First-principles data

PBEsol+DMFT run on trigonal Hf3Zr6Ti3Fe2Se4 (P31m) finished: linear specific heat coefficient γ = 40.37 mJ/(mol K²)
PBEsol+DMFT run on ReMoSe4 (Cmm2) finished: linear specific heat coefficient γ = 6.828 mJ/(mol K²)
PBEsol+DMFT run on tetragonal PdPt2CoNi (P4mm) finished: linear specific heat coefficient γ = 56.80 mJ/(mol K²)
PBEsol+DMFT run on orthorhombic CoFe5 (Amm2) finished: linear specific heat coefficient γ = 27.258 mJ/(mol K²)
PBEsol+DMFT run on tetragonal Hf4MnCu (P4/mmm), -1% uniaxial deformation along [100] finished: linear specific heat coefficient γ = 30.480 mJ/(mol K²)
PBEsol+DMFT run on rhombohedral V2S3 (R-3c) finished: linear specific heat coefficient γ = 8.300 mJ/(mol K²)
PBEsol+DMFT run on orthorhombic Cu2CoS3 (Pmmn) finished: linear specific heat coefficient γ = 6.954 mJ/(mol K²)
PBEsol+DMFT run on orthorhombic La4NiPdN4 (Cmmm), +3.6% (001) biaxial strain, out-of-plane dimension fixed finished: linear specific heat coefficient γ = 0.36 mJ/(mol K²)
PBEsol+DMFT run on hexagonal Zr3Co2Cu3 (P-62m), -2.25% uniaxial deformation along [0001] finished: linear specific heat coefficient γ = 20.328 mJ/(mol K²)
PBEsol+DMFT run on hexagonal Al2CoSn (P63/mmc) finished: linear specific heat coefficient γ = 6.840 mJ/(mol K²)
PBEsol+DMFT run on orthorhombic Mn2Cr6Co (Immm) finished: linear specific heat coefficient γ = 51.822 mJ/(mol K²)
PBEsol+DMFT run on MoGaN2 (P3m1) finished: linear specific heat coefficient γ = 6.684 mJ/(mol K²)
PBEsol+DMFT run on orthorhombic Ni8Al2P (Immm) finished: linear specific heat coefficient γ = 20.68 mJ/(mol K²)
PBEsol+DMFT run on rhombohedral Hf3Co8Cu (R3m) finished: linear specific heat coefficient γ = 44.87 mJ/(mol K²)
PBEsol+DMFT run on monoclinic Ni3Te4 (C2/m), with the lattice vectors of Sn3Te4 finished: linear specific heat coefficient γ = 16.338 mJ/(mol K²)
PBEsol+DMFT run on cubic FeRu7 (Fm-3m) finished: linear specific heat coefficient γ = 32.072 mJ/(mol K²)
PBEsol+DMFT run on hexagonal TaCrP (P-62m) finished: linear specific heat coefficient γ = 12.069 mJ/(mol K²)
PBEsol+DMFT run on trigonal Nb2CuCS2 (P3m1), (11-20) surface plane, 5.0-Å-thick slab finished: linear specific heat coefficient γ = 4.050 mJ/(mol K²)
PBEsol+DMFT run on tetragonal WMoGe2Si2 (P4/mmm) finished: linear specific heat coefficient γ = 1.362 mJ/(mol K²)
PBEsol+DMFT run on YFe2GeP (I4mm), (100) surface, 5.8 Å film finished: linear specific heat coefficient γ = 37.230 mJ/(mol K²)
PBEsol+DMFT run on tetragonal Zr4CrZn3 (P4/mmm), (110) surface plane, 6.9-Å-thick slab finished: linear specific heat coefficient γ = 39.104 mJ/(mol K²)
PBEsol+DMFT run on tetragonal MoGaSb (I4mm) finished: linear specific heat coefficient γ = 1.071 mJ/(mol K²)
PBEsol+DMFT run on rhombohedral Co3Ga2Al2 (R-3m) finished: linear specific heat coefficient γ = 19.971 mJ/(mol K²)
PBEsol+DMFT run on cubic MnGa4 (Im-3m), ε_biax = +1% in the (111) plane finished: linear specific heat coefficient γ = 19.765 mJ/(mol K²); vs experimental value: MnGa4 (Im-3m): Sommerfeld coefficient 9.15 mJ/(mol K²) (at low temperatures, by relaxation calorimetry, on several crystals glued together)
PBEsol+DMFT run on rhombohedral Pd4Ag (R-3m) finished: linear specific heat coefficient γ = 19.805 mJ/(mol K²)
PBEsol+DMFT run on trigonal HfVPtS6 (P3m1) finished: linear specific heat coefficient γ = 40.860 mJ/(mol K²)
PBEsol+DMFT run on orthorhombic LuRhPt (Imma) finished: linear specific heat coefficient γ = 8.190 mJ/(mol K²)
PBEsol+DMFT run on tetragonal ZnFeSb (P4/nmm) finished: linear specific heat coefficient γ = 7.056 mJ/(mol K²)
PBEsol+DMFT run on cubic V3Si, +0.8% uniaxial deformation along [111] finished: linear specific heat coefficient γ = 24.404 mJ/(mol K²); vs experimental value: unstrained V3Si (A15, Pm-3n): Sommerfeld coefficient 56 mJ/(mol K²) (unirradiated, derived from upper critical field slope, Hc2 slope and resistivity)
PBEsol+DMFT run on monoclinic IrCo7Ni2 (C2/m), (100) surface plane, 6.2-Å-thick slab finished: linear specific heat coefficient γ = 255.2 mJ/(mol K²)
PBEsol+DMFT run on rhombohedral CoCuSn4 (R-3m) finished: linear specific heat coefficient γ = 7.062 mJ/(mol K²)
PBEsol+DMFT run on rhombohedral IrCo2AgAl4 (R-3m), with the lattice vectors of IrCo2NiAl4 finished: linear specific heat coefficient γ = 18.128 mJ/(mol K²)